Comparing methods with experiment: shear modulus

TiBe12 (I4/mmm). Calculations give 146 GPa with LDA, 148 GPa with HSE06 and 134 GPa with PBE. Measurements give 127 GPa (ceramic, ultrasonic velocity) and 128 GPa (D2b).

cubic SrMoO3 (Pm-3m). Calculations give 84.05 GPa with PBEsol, 78.83 GPa with PBE and 88 GPa with r²SCAN. Experiment gives 70 GPa (cubic perovskite).

spinel ZnFe2O4 (Fd-3m). Calculations give 79.1 GPa with HSE06, 79.2 GPa with PBE0 and 71 GPa with r²SCAN. Measurements give 62.5 GPa (single crystal, Hill average of ultrasonic elastic constants of Watanabe et al.).

cotunnite (PbCl2) (Pnma). Calculations give 11 GPa with r²SCAN, 10.26 GPa with PBEsol and 9.4 GPa with PET-OMAD-S (machine-learned potential). In the lab it is 10.24 GPa (orthorhombic, 298 K, Hill average of single-crystal constants, Brillouin scattering elastic constants).